1. defect chalcopyrite CdGa2Te4 (space group I-4): SCAN harmonic mean of the directional hole effective masses 0.219 m_0
2. hexagonal SZn, (0001) in-plane biaxial strain of -2%: r2SCAN harmonic mean of the directional hole effective masses 0.479 m_0, E_strain 8.472 meV/atom, avg. in-plane stress (+ = tension) -3.381 GPa [expt.: unstrained SZn (P63mc): hole mass 0.49 m_e (in the basal plane, top)]